{"compound": "Sc2CuAgSe4", "space_group": "Cm", "system": "under 1.5 GPa", "method": "HISS", "calculated E_gap [eV]": 2.15}
{"compound": "BaRu(BO3)2", "space_group": "R-3", "method": "HSE", "calculated E_gap [eV]": 1.92}
{"compound": "wurtzite BeS", "method": "HSE", "calculated E_gap [eV]": 4.65, "experiment": "BeS (F-43m): band gap = 5.5 eV"}
{"compound": "BaZnOS", "space_group": "P63mc", "method": "GGA-PBEsol", "calculated E_gap [eV]": 2.34, "experiment": "BaZnOS (Cmcm): band gap = 3.9 eV (powder, diffuse reflectance)"}
{"compound": "Pb3S2Se", "space_group": "C2/c", "system": "(010) surface, 19.0 Å film", "method": "sX-LDA", "calculated E_gap [eV]": 0.34}
{"compound": "Sr2As2O2Te2Se", "space_group": "C2/m", "method": "GGA-PBEsol", "calculated E_gap [eV]": 0.77}
{"compound": "NaBa2IO6", "space_group": "Fm-3m", "method": "HSE", "calculated E_gap [eV]": 4.52}
{"compound": "LiCdPS4", "space_group": "I-4", "method": "r²SCAN", "calculated E_gap [eV]": 3.21}
{"compound": "Cu2SiTe3", "space_group": "Imm2", "method": "r2SCAN+rVV10", "calculated E_gap [eV]": 0.00}
{"compound": "HfPtAuZn", "space_group": "F-43m", "method": "r²SCAN", "calculated E_gap [eV]": 0.00}
{"compound": "Y5PTe5", "space_group": "C2/m", "method": "HSE", "calculated E_gap [eV]": 0.00}
{"compound": "Ca2Mo3O8", "space_group": "P-1", "method": "r2SCAN+U", "calculated E_gap [eV]": 1.54}
{"compound": "ZnO2(001) surface", "space_group": "Pa-3", "system": "7.3-Å-thick slab", "method": "HSE", "calculated E_gap [eV]": 3.81, "experiment": "ZnO2 (Pa-3): band gap = 4.5 eV (nanostructure, optical measurement)"}
{"compound": "DyGaH4F2", "space_group": "I4/mmm", "method": "PBEsol+SOC", "calculated E_gap [eV]": 0.00}
{"compound": "In2GaPuBr6", "space_group": "R3", "method": "HSE", "calculated E_gap [eV]": 2.63}
{"compound": "Kr", "space_group": "Fm-3m", "system": "(111)-plane biaxial strain: +2%", "method": "rVV10", "calculated E_gap [eV]": 6.70, "experiment": "unstrained Kr (solid, Fm-3m): band gap = 11.61 eV"}
{"compound": "LaBiO3", "space_group": "R3c", "method": "B3LYP", "calculated E_gap [eV]": 4.93}
{"compound": "Ca5Al2Sb6", "space_group": "Pbam", "method": "HSE06 with spin-orbit coupling", "calculated E_gap [eV]": 0.55, "experiment": "optical gap = 0.65 eV (Ca5Ga2As6 type, optical absorption)"}
{"compound": "CaGa9ZrO15(BO3)", "space_group": "P63/m", "method": "HSE", "calculated E_gap [eV]": 5.37}
{"compound": "PdCrTe6", "space_group": "P-1", "method": "HSE", "calculated E_gap [eV]": 0.00}
{"compound": "CsZnBr3", "space_group": "C2/m", "method": "HSE", "calculated E_gap [eV]": 4.97}
{"compound": "AgRuTeO6", "space_group": "P-31c", "method": "HSE", "calculated E_gap [eV]": 1.04}
{"compound": "Ga3BP4", "space_group": "P-4m2", "system": "+1.5% biaxial strain in the (001) plane", "method": "GGA-PBEsol", "calculated E_gap [eV]": 0.51}
{"compound": "Ru2Cu2Zn3Cd", "space_group": "Fmmm", "system": "(001)-plane biaxial strain: +1%", "method": "r²SCAN", "calculated E_gap [eV]": 0.00}
{"compound": "C8H10N4NiO6S2", "space_group": "P-1", "method": "HSE", "calculated E_gap [eV]": 3.58}
{"compound": "Ti2IrAl5", "space_group": "C2/m", "method": "LDA", "calculated E_gap [eV]": 0.00}
{"compound": "L21 TiCu2Al", "system": "in the unit cell of TiIr2Al", "method": "GGA-PBEsol", "calculated E_gap [eV]": 0.00}
{"compound": "Mo2SiO6", "space_group": "Pnma", "method": "r²SCAN", "calculated E_gap [eV]": 0.37}
{"compound": "CaZnCN", "space_group": "P4/nmm", "method": "r²SCAN", "calculated E_gap [eV]": 0.00}
{"compound": "ordered CaS0.2Te0.8", "space_group": "I-4m2", "method": "HSE", "calculated E_gap [eV]": 3.52}
{"compound": "Ca2SnO4", "space_group": "Pbam", "method": "GAM", "calculated E_gap [eV]": 3.03, "experiment": "band gap = 5.05 eV"}
{"compound": "Rb2NaLuCl6", "space_group": "Fm-3m", "method": "HSE", "calculated E_gap [eV]": 6.57}